First-principles data

At the PBEsol+DMFT at 600 K with a fixed double counting level, VCo5Pt2 (Amm2, #38) (double counting: fixed, kelvin: 600) shows a magnetic ions' share of the states at the poorer edge of the gap by DMFT, taken as 0 if there is no gap or a wide band sets it of 0.0 %.

At the r2SCAN+rVV10 level, MnV3O6 (R3) shows a volume of 10.0 Å³/atom.

According to r2SCAN, K2NaBF6 (Fm-3m, #225) has a static dielectric constant of 12.0.

At the rev-vdW-DF2 level, CuBr3 (P-1, #2) shows a formation energy of -0.17 eV/atom.

At the vdW-DF level, cubic sodium monosulfide (under biaxial strain of -1% in the (001) plane) shows a volume of 24.1 Å³/atom. In the lab, unstrained Na2S (Fm-3m) shows a volume of 23.39 Å³/atom (diffraction).

According to r2SCAN+rVV10, NaTl2F3 (R3m, #160) has a volume of 21.3 Å³/atom.

At the HSE06 level, CsYCd3Te5 (R3m) shows a calculated least direct gap of 1.93 eV.

According to HSE06, CoCrVO5 (C2/c, #15) has a density of 4.26 g/cm³.

At the PBEsol level, GaInN2 (P-4m2) shows an elastic constant C33 of 219.4 GPa, an elastic constant C44 of 103.8 GPa, a Poisson's ratio (Hill average) of 0.300, a Vickers hardness (empirical estimate) of 11.03 GPa, a longitudinal speed of sound in a polycrystal of 6.215 km/s and a transverse speed of sound in a polycrystal of 3.323 km/s.

According to r2SCAN, KGaCr2O8 (C2/m, #12) has a density of 3.19 g/cm³ and a cohesive energy of 4.75 eV/atom.

At the HSEsol level, CdTiNSb (P3m1) shows a calculated band gap of 1.06 eV.

At the PBEsol level, rock-salt LaS (Fm-3m) (+2% biaxial strain in the (001) plane, other dimensions held) shows a resistivity times mean free path, ρλ (in the basal plane) of 11.71 10⁻¹⁶ Ω m², a resistivity times mean free path, ρλ (along c) of 10.77 10⁻¹⁶ Ω m², an energy relative to the unstrained cell of 13.99 meV/atom and a mean in-plane stress, positive in tension of 4.288 GPa.